compound; space group; case; functional; remark; calculated band gap [eV]; experimental value
K₂SiH₂F₄; C2/m; -; r²SCAN; -; 7.2; -
Y₆CoBi₂; Imm2; -; r²SCAN+rVV10; -; 0.0; -
SOF2; P1; -; optPBE-vdW; -; 5.0; -
CuPt-ordered InGaP2; R3m; -; DD-RSH-CAM with spin-orbit coupling; -; 1.5; band gap 1.85 eV (CuPt-ordered, 298 K, ordered alloy, smallest gap observed)
HgBeS2; I-42d; -; r²SCAN+rVV10; -; 1.9; -
Tm₃CuSiS₇; P6₃; -; HSE; 4f levels left out; 2.9; -
Gd₃As₂Te; C2/m; -; HSE; -; 0.0; -
TiFeIrAl; F-43m; -; r²SCAN; -; 0.6; -
Rn; P6₃/mmc; at 3 GPa; optB86b-vdW; -; 4.6; -
K₂CaI₄; I4/mmm; -; GGA-PBEsol; -; 3.4; -
Zr3CuPtNiAl3; P-6; -; GGA-PBEsol; -; 0.0; -
In₇PAs₆; R3m; at 8 GPa; HSE; -; 1.1; -
Sr₂Np₂O₇; P2₁/m; -; HSE; -; 3.0; -
rhombohedral La₂CoMnO₆; -; -; GW (G0W0 from r²SCAN); -; 1.7; -
Na₆TeSeH₂; Fm-3m; -; OFR2; -; 3.2; -
Sr₂PdP₃; P2₁/c; -; r²SCAN; -; 0.0; -
Sr₂CaIrS₆; P2₁/c; -; DFT-LDA; -; 0.0; -
C16H4Cl4N4; P-1; at 4 GPa; HSE06+D3; -; 2.2; -
Ga3CrO6; Amm2; -; r²SCAN+U; -; 2.7; -
CaMn₃SiGe₃O₁₂; R-3; -; HSE; not the ground state; 2.8; -
Ni₃Cu; C2/m; (010)-oriented surface, 6.2 Å film; r²SCAN; -; 0.0; -
Mg₃BN₃; P6₃/mmc; start: r²SCAN; GW (G0W0 from r²SCAN); -; 3.3; -
TiO(SeO₄); C2/c; -; r²SCAN; -; 3.1; -
La₂InSbTe₆; Cm; -; rVV10; -; 0.3; -
olivine Tm₂ZnS₄; -; on the r2SCAN structure; DD-r²SCANH; 4f levels left out; 3.9; band gap 3.6 eV (olivine type)
C₁₂H₁₂N₂S₂; P-1; -; HSE06+D3; -; 3.5; -
K₅AgP₂; P6₃/mmc; -; HSE; -; 1.2; -
FeSi2; Fm-3m; +0.5% biaxial strain in the (111) plane; GGA-PBEsol; -; 0.0; unstrained FeSi2 (beta (orthorhombic), Cmce): band gap 0.81 eV (single crystal, 4 K, optical transmission)
low-temperature monoclinic BaBiO3; P21/c; -; HSE; -; 0.7; -
wurtzite MgTe; -; -; BEEF-vdW; -; 2.4; band gap 3.49 eV (β, wurtzite, direct)
Ni₃In₂Au; P6/mmm; -; r²SCAN; -; 0.0; -
ordered In₀.₇₅Ga₀.₂₅Te₀.₂₅Se₀.₅S₀.₂₅; Cm; Cm order with 0% unlike pairs; rev-vdW-DF2; -; 0.3; -